Simulation summary

[DFT (r2SCAN)] LaY2Ru [Pnma]: ⟨V_Bader⟩(La) = 29.1 Å3, ⟨V_Bader⟩(Y) = 23.7 Å3, ⟨V_Bader⟩(Ru) = 37.0 Å3
[DFT (r2SCAN)] NaAlSbH [R-3m]: energy above the convex hull = 0.0 meV atom⁻¹, E_coh = 2.77 eV per atom, density = 3.23 g/cm3, SOC-corrected formation energy = -0.380 eV per atom
[r2SCAN+rVV10] K2ThGeTe4 [P2/m]: average volume per atom = 35.4 Å^3/atom
[DFT (r2SCAN)] wolframite-type magnesium molybdate, molybdenum-site zinc, sublattice concentration 1/4: cell spin magnetic moment = 4 μB, largest single-site spin moment (m_max) = 0.892 μB
[DFT (r2SCAN)] CaCu2Al (01-12) surface [R-3m]: surface formation energy = 1.05 J/m^2
[r2SCAN+rVV10] NaTc12Br25 [P-1]: average volume per atom = 28.4 Å^3/atom; vs measured: volume = 28.01 Å³/atom (100 K, diffraction)
[DFT (r2SCAN)] La8ZnAl2 [Immm]: Bader partial charge averaged over La sites = 0.58 e, Bader partial charge averaged over Zn sites = -1.45 e, Bader partial charge averaged over Al sites = -1.57 e
[r2SCAN+U+rVV10 shifted to the HSE06 gap] TlMoOI4 [C2]: calculated E_onset − E_g = 0.09 eV, threshold energy for direct absorption of 10 per micrometer = 1.97 eV, coefficient of direct absorption for 589 nm light = 11 per μm, ideal solar conversion efficiency of a 0.5 micron thick PV cell without phonon-assisted absorption = 30.2 %
[DFT (r2SCAN)] RbZn3F9 [P6/mmm]: maximum ρλ over the transport axes = 29.0 ×10⁻¹⁶ Ω m²
[r2SCAN+rVV10] AuAlSe2 [Ibam]: Au-projected mean phonon frequency = 72 1/cm, Al-projected mean phonon frequency = 306 1/cm, Se-projected mean phonon frequency = 159 1/cm
[the study of a defect (r2SCAN, against HSE06's band edges)] Al2CS [I-42d], aluminum-site sodium: defect formation energy at mid-gap under the most favorable growth conditions = 4.21 eV
[DFT (r2SCAN)] Cu2GaSbS4 [Pmn21]: ⟨V_Bader⟩(Cu) = 14.0 Å3, ⟨V_Bader⟩(Ga) = 12.7 Å3, ⟨V_Bader⟩(Sb) = 25.1 Å3, ⟨V_Bader⟩(S) = 25.1 Å3
[DFT (r2SCAN)] Co4NiCu2 (11-20) surface [R-3m], slab thickness = 4.9 Å: magnetic moment per atom = 1.14 μ_B/atom
[DFT-PBEsol] Ti2W2Co2NiPt [Cmmm]: average volume per atom = 13.2 Å^3/atom
[DFT (r2SCAN)] CuCrZrS4 [Cm]: shear modulus = 30.0 GPa, Young's modulus of elasticity = 77.9 GPa, negative ratio of transverse to axial strain = 0.30, density = 4.03 g/cm3, inverse volume compressibility = 63.9 GPa, universal anisotropy index A^U = 1.5
[HSE06 + SOC] ZnIn2SnP4 [I-42m], holes: thermopower at 600 K for a doping level of 1e+18 cm⁻³ = 614 μV/K, thermopower at 600 K for a doping level of 1e+19 cm⁻³ = 417 μV/K, thermopower at 600 K for a doping level of 1e+20 cm⁻³ = 232 μV/K, thermopower at 600 K for a doping level of 1e+21 cm⁻³ = 84 μV/K
[hybrid DFT (HSE06)] CuIn2AsTe2 [Cm]: calculated min. direct gap = 0.64 eV, calculated E_gap with SO coupling = 0.46 eV
[DFT (r2SCAN)] Ba5PdAu2N [Cmc21]: calculated E_gap with SO coupling = 0.00 eV
[DFT (r2SCAN)] DyCuOSe [P4/nmm]: F_vib including zero-point energy at 50 K = 37 meV atom⁻¹, F_vib including zero-point energy at 100 K = 32 meV atom⁻¹, F_vib including zero-point energy at 200 K = 12 meV atom⁻¹, F_vib including zero-point energy at 298 K = -18 meV atom⁻¹, F_vib including zero-point energy at 600 K = -152 meV atom⁻¹, F_vib including zero-point energy at 1000 K = -388 meV atom⁻¹
[DFT-PBEsol] Nb3MoRu [C2/c], molybdenum-site tungsten, sublattice concentration 1/6: energy of substitution = 0.26 eV
[r2SCAN+rVV10] K2UCl8 [C2/m]: energy above the convex hull = 81 meV atom⁻¹, E_coh = 3.57 eV per atom, density = 3.05 g/cm3, SOC-corrected formation energy = -1.924 eV per atom
[DFT (r2SCAN)] Cm3CoAl3Ge2 [P-62m]: net magnetic moment = 21.86 μB per formula unit, magnetization = 1.42 T, degree of spin polarisation at the Fermi energy = 53 %
[DFT (r2SCAN)] Al8C3N4 [R-3m], calculated at 300 K (remark: metallic, and in good metals electrons carry most of the heat; the lattice part leaves out scattering by electrons, so may be too high): lattice thermal conductivity κ_L of an individual 100 nm crystallite along the a axis = 35 W/(m·K), lattice thermal conductivity along the b axis within a single 100 nm grain = 35 W/(m·K), κ_L along c in a single 100 nm grain = 15 W/(m·K)
[r2SCAN+rVV10] CsAg2YCl6 [R3]: ΔE_f = -1.81 eV per atom